Calculated properties

| Formula | Space group | System | Theory | Remark | Result | expt. |
|---|---|---|---|---|---|---|
| monoclinic Ca2FeNbO6 | P21/c, #14 | evaluated at temperature T = 300 K | r2SCAN+U | - | phonon thermal conductivity (κ_ph) 5.1 W/m·K; κ_L (isotopically pure) 5.1 W/m·K; κ_L at 100 nm grain size 3.9 W/m·K; thermal diffusivity due to phonons 1.8 mm²/s; C_V 2.80 MJ/(m³ K); C_v-weighted anharmonic phonon linewidth as % of frequency 2.5 | - |
| La2NiPdZn4 | Amm2 | - | r2SCAN | - | elastic constant C11 96.3 GPa; elastic constant C12 89.6 GPa; elastic constant C13 44.1 GPa; elastic constant C22 121 GPa; elastic constant C23 58.0 GPa; elastic constant C33 111 GPa | - |
| orthorhombic CdHg4Se4Te | Imm2, #44 | - | Stillinger-Weber (force field) | - | Voigt–Reuss–Hill shear modulus 18.92 GPa; polycrystalline Young's modulus (Hill) 50.30 GPa; Poisson's ratio (Voigt–Reuss–Hill average) 0.329; polycrystalline longitudinal sound velocity 3.102 km/s; S-wave velocity of the polycrystalline material 1.565 km/s; elastic-constant Debye temperature T_D 169.6 K | - |
| zircon-type YAsO4 | - | F_O, growth conditions giving the lowest defect formation energy | r2SCAN with HSE06 band edges | further charges may be stable | formation energy E_f of the defect with charge +1 for a Fermi level at the top of the valence band -1.78 eV; formation energy E_f of the defect with charge 0 for a Fermi level at the top of the valence band 1.90 eV; formation energy E_f of the defect with charge -1 for a Fermi level at the top of the valence band 5.39 eV | - |
| orthorhombic BiInO2 | Cmcm, #63 | - | r2SCAN+rVV10 | - | ρ 8.49 g/cm^3; energy above the convex hull of competing phases 200 meV/atom; energy of cohesion 4.00 eV per atom; N(E_F) 0.27 per eV per atom | - |
| orthorhombic CuGa5 | Cmmm, #65 | - | r2SCAN | - | Cu 3d orbital occupancy per atom 9.7; E_F-referenced center of mass of the occupied Cu 3d partial DOS -4.11 eV; Ga 4s orbital occupancy per atom 1.2; E_F-referenced center of mass of the occupied Ga 4s partial DOS -5.90 eV; Ga 4p orbital occupancy per atom 1.9; E_F-referenced center of mass of the occupied Ga 4p partial DOS -4.12 eV | - |
| SrO2 | Cmcm | -1% biaxial strain in the (001) plane | OFR2 | - | average volume per atom 16.8 Å³ per atom | unstrained SrO2 (I4/mmm): volume 13.76 Å³/atom (diffraction) |
| Cs2LiScAs2 | Ibam | - | r2SCAN+rVV10 | - | EFG V_zz (Cs) -2.22 ×10²¹ V/m²; η of the EFG at Cs 0.54; size of the Cs NMR quadrupolar coupling C_Q 0.184 MHz; highest-frequency Cs NQR line 0.038 MHz; EFG V_zz (Li) 0.11 ×10²¹ V/m²; η of the EFG at Li 0.49 | - |
| monoclinic SiTeS | C2/m, #12 | - | HSE06 | - | net magnetic moment μ 0.00 Bohr magnetons per atom | - |
| cubic pyrochlore Y2Ge2O7 | - | Y 3d5/2 XPS peak | HSE06 | - | binding energy E_B (E_VBM = 0) 153.25 eV | - |
| tetragonal KInS2 | I-4m2, #119 | - | r2SCAN | - | electron effective mass 0.27 m_e | - |
| Rb2S3 | Cmc21 | - | r2SCAN+rVV10 | - | mean Rb on-site force constant 35 N/m; mean S on-site force constant 119 N/m | - |
| Hg2SbF5 | P1 | - | r2SCAN+rVV10 | - | energy above hull (E_hull) 42 meV/atom; energy of cohesion 3.00 eV per atom; ρ 7.51 g/cm^3; energy of formation including the spin-orbit interaction -1.901 eV per atom | - |
| trigonal SrNbVO6 | P3, #143 | holes | r2SCAN with spin–orbit coupling | - | Seebeck coefficient (1e+18 cm⁻³ doping, 900 K) 904 μV/K; Seebeck coefficient (1e+19 cm⁻³ doping, 900 K) 706 μV/K; Seebeck coefficient (1e+20 cm⁻³ doping, 900 K) 507 μV/K; Seebeck coefficient (1e+21 cm⁻³ doping, 900 K) 309 μV/K | - |
| orthorhombic Pt4In | Imma, #74 | - | PBEsol+SOC | doubtful | DOS near E_F (about ±0.2 eV) 0.631 states/eV per atom | - |
| orthorhombic Fe3Te | Pmmn, #59 | - | r2SCAN | - | elastic shear modulus 23 GPa; E 58 GPa | - |
| tetragonal Ti2Ni2GeSb | I-42d, #122 | evaluated at temperature T = 300 K | r2SCAN | - | median MFP of heat-carrying phonons 57 nm; median speed of heat-carrying phonons 3.1 km/s; κ-weighted median phonon relaxation time 14 ps | - |
| trigonal RbMo(SO4)2 | P-3, #147 | evaluated at temperature T = 300 K | r2SCAN+U | - | median speed of heat-carrying phonons along the lowest-κ direction 1.6 km/s | - |
| trigonal Cd5SnS4Se2 | P-3m1, #164 | - | r2SCAN | - | lowest Γ-point phonon frequency excluding acoustic modes (imaginary reported as negative) 36.95 1/cm | - |
| I4/mmm strontium peroxide (001) covered by I41/amd dimolybdenum nitride (001) | - | - | r2SCAN+rVV10 | this method failed a lab check: work of separation | interface separation energy 4.23 J m⁻² | - |
| tetragonal LaPt3P | I4mm, #107 | - | r2SCAN | - | density of states at the Fermi level 0.46 per eV per atom | - |
| monoclinic Co3RhAs4 | Pm, #6 | - | r2SCAN | - | net magnetic moment μ 0.17 Bohr magnetons per atom | - |
| tetragonal Zn2GeSiP4 | I-4, #82 | Ge_Si, growth conditions giving the lowest defect formation energy | r2SCAN with HSE06 band edges | - | defect formation energy E^f for a mid-gap Fermi level 0.03 eV | - |
| MgZrO3 | R3c | holes | r2SCAN with spin–orbit coupling | The holes are so heavy that they may hop rather than move in bands, which the calculation assumes | peak thermoelectric power factor per relaxation time at 300 K 33 ×10¹⁰ W/(m K² s); peak thermoelectric power factor per relaxation time at 600 K 35 ×10¹⁰ W/(m K² s); peak thermoelectric power factor per relaxation time at 900 K 32 ×10¹⁰ W/(m K² s) | - |